Computed values

hexagonal SnY4C2S [#187] by r2SCAN meta-GGA -> energy above hull 54 meV/atom, cohesive energy 5.83 eV/atom, states at Fermi level 0.16 per eV per atom, unenhanced Sommerfeld coefficient 3.04 mJ/(mol K²), density 5.26 g/cm³, formation energy with spin-orbit coupling -1.088 eV/atom
orthorhombic Zn5Tm4Ge6 [#36] by r2SCAN meta-GGA -> energy above hull 0.0 meV/atom, states at Fermi level 0.07 per eV per atom, unenhanced Sommerfeld coefficient 2.6 mJ/(mol K²), density 8.29 g/cm³
monoclinic Ta2HfSe6 [#12] by r²SCAN+rVV10 -> energy above hull 41 meV/atom, cohesive energy 5.50 eV/atom, states at Fermi level 0.51 per eV per atom, unenhanced Sommerfeld coefficient 10.80 mJ/(mol K²), density 8.12 g/cm³, formation energy with spin-orbit coupling -1.097 eV/atom
orthorhombic Ni9MnLa2 [#65] by r2SCAN meta-GGA -> energy above hull 13 meV/atom, cohesive energy 4.66 eV/atom, states at Fermi level 0.64 per eV per atom, unenhanced Sommerfeld coefficient 18.2 mJ/(mol K²), density 8.30 g/cm³
Li5Au5Ge2 [R-3m] by r2SCAN meta-GGA -> energy above hull 4 meV/atom, cohesive energy 3.18 eV/atom, states at Fermi level 0.28 per eV per atom, unenhanced Sommerfeld coefficient 7.8 mJ/(mol K²), density 9.75 g/cm³, formation energy with spin-orbit coupling -0.453 eV/atom
cubic GaCuIrMn [#216] by r2SCAN meta-GGA -> energy above hull 58 meV/atom, cohesive energy 4.57 eV/atom, states at Fermi level 0.29 per eV per atom, unenhanced Sommerfeld coefficient 2.72 mJ/(mol K²), density 11.77 g/cm³, formation energy with spin-orbit coupling -0.286 eV/atom
tetragonal Au3MnSr2Sb4 [#115] by r²SCAN+rVV10 -> energy above hull 91 meV/atom, cohesive energy 3.58 eV/atom, states at Fermi level 0.15 per eV per atom, unenhanced Sommerfeld coefficient 3.5 mJ/(mol K²), density 8.56 g/cm³, formation energy with spin-orbit coupling -0.582 eV/atom
monoclinic K5As4 [#12] by r²SCAN+rVV10 -> energy above hull 0.0 meV/atom, cohesive energy 2.46 eV/atom, states at Fermi level 0.20 per eV per atom, unenhanced Sommerfeld coefficient 4.23 mJ/(mol K²), density 2.91 g/cm³
triclinic Zn4Au5Ag2 [#2] by r2SCAN meta-GGA -> energy above hull 85 meV/atom, cohesive energy 2.72 eV/atom, states at Fermi level 0.26 per eV per atom, unenhanced Sommerfeld coefficient 6.7 mJ/(mol K²), density 12.74 g/cm³, formation energy with spin-orbit coupling -0.107 eV/atom
tetragonal AgNiCaGe2 [#119] by r2SCAN meta-GGA -> energy above hull 114 meV/atom, cohesive energy 3.81 eV/atom, states at Fermi level 0.53 per eV per atom, unenhanced Sommerfeld coefficient 6.20 mJ/(mol K²), density 6.37 g/cm³
tetragonal MnLa2Sb4 [#115] by r²SCAN+rVV10 -> energy above hull 36 meV/atom, cohesive energy 4.22 eV/atom, states at Fermi level 0.33 per eV per atom, unenhanced Sommerfeld coefficient 5.39 mJ/(mol K²), density 6.68 g/cm³, formation energy with spin-orbit coupling -0.921 eV/atom
orthorhombic Au14GeSb [#38] by r2SCAN meta-GGA -> energy above hull 84 meV/atom, cohesive energy 3.32 eV/atom, states at Fermi level 0.25 per eV per atom, unenhanced Sommerfeld coefficient 9.3 mJ/(mol K²), density 16.97 g/cm³, formation energy with spin-orbit coupling 0.081 eV/atom
NiPt [P1] by r2SCAN meta-GGA -> energy above hull 54 meV/atom, cohesive energy 5.24 eV/atom, states at Fermi level 0.84 per eV per atom, unenhanced Sommerfeld coefficient 3.96 mJ/(mol K²), density 15.87 g/cm³, formation energy with spin-orbit coupling -0.070 eV/atom; vs lab value: NiPt (P4/mmm): formation enthalpy = -19 kJ/mol (298 K, calorimetry); Pt0.5Ni0.5 (alloy, disordered fcc, Fm-3m): Sommerfeld coefficient = 12.81 mJ/(mol K²) (polycrystal, disordered, low-temperature specific heat)
hexagonal SnAuV4C2 [#187] by r2SCAN meta-GGA -> energy above hull 65 meV/atom, cohesive energy 5.47 eV/atom, states at Fermi level 0.58 per eV per atom, unenhanced Sommerfeld coefficient 10.88 mJ/(mol K²), density 8.75 g/cm³, formation energy with spin-orbit coupling -0.404 eV/atom
hexagonal Ga3Pd2Sc [#191] by r2SCAN meta-GGA -> energy above hull 76 meV/atom, cohesive energy 4.13 eV/atom, states at Fermi level 0.33 per eV per atom, unenhanced Sommerfeld coefficient 4.62 mJ/(mol K²), density 7.85 g/cm³
orthorhombic Ga3CuCa4 [#25] by r2SCAN meta-GGA -> energy above hull 28 meV/atom, cohesive energy 3.01 eV/atom, states at Fermi level 0.56 per eV per atom, unenhanced Sommerfeld coefficient 10.64 mJ/(mol K²), density 3.51 g/cm³
tetragonal InAu4La5 [#123] by r2SCAN meta-GGA -> energy above hull 56 meV/atom, cohesive energy 4.37 eV/atom, states at Fermi level 0.72 per eV per atom, unenhanced Sommerfeld coefficient 16.9 mJ/(mol K²), density 9.60 g/cm³, formation energy with spin-orbit coupling -0.810 eV/atom
hexagonal SnPtRh [#194] by r2SCAN meta-GGA -> energy above hull 59 meV/atom, cohesive energy 5.17 eV/atom, states at Fermi level 0.33 per eV per atom, unenhanced Sommerfeld coefficient 2.37 mJ/(mol K²), density 14.14 g/cm³, formation energy with spin-orbit coupling -0.345 eV/atom
tetragonal iron digermanide (FeGe2) [#123] by r2SCAN meta-GGA -> energy above hull 179 meV/atom, cohesive energy 4.00 eV/atom, states at Fermi level 0.33 per eV per atom, unenhanced Sommerfeld coefficient 2.37 mJ/(mol K²), density 7.28 g/cm³; vs lab value: FeGe2 (tetragonal, I4/mcm): density = 7.7 g/cm³
orthorhombic InCo2Y [#51] by r2SCAN meta-GGA -> energy above hull 21 meV/atom, cohesive energy 4.29 eV/atom, states at Fermi level 0.55 per eV per atom, unenhanced Sommerfeld coefficient 5.20 mJ/(mol K²), density 7.35 g/cm³
monoclinic InScCsTe3 [#11] by r²SCAN+rVV10 -> energy above hull 54 meV/atom, cohesive energy 3.63 eV/atom, states at Fermi level 0.31 per eV per atom, unenhanced Sommerfeld coefficient 4.38 mJ/(mol K²), density 5.10 g/cm³, formation energy with spin-orbit coupling -1.099 eV/atom
BaPtBi2 [Cmcm] by r²SCAN+rVV10 -> energy above hull 0.0 meV/atom, cohesive energy 4.12 eV/atom, states at Fermi level 0.35 per eV per atom, unenhanced Sommerfeld coefficient 3.28 mJ/(mol K²), density 10.2 g/cm³, formation energy with spin-orbit coupling -0.706 eV/atom
tetragonal PtVTi2C [#123] by r2SCAN meta-GGA -> energy above hull 70 meV/atom, cohesive energy 6.25 eV/atom, states at Fermi level 0.52 per eV per atom, unenhanced Sommerfeld coefficient 6.15 mJ/(mol K²), density 8.63 g/cm³, formation energy with spin-orbit coupling -0.781 eV/atom
hexagonal La3N [#193] by r²SCAN+rVV10 -> energy above hull 75 meV/atom, cohesive energy 5.11 eV/atom, states at Fermi level 0.71 per eV per atom, unenhanced Sommerfeld coefficient 6.64 mJ/(mol K²), density 5.98 g/cm³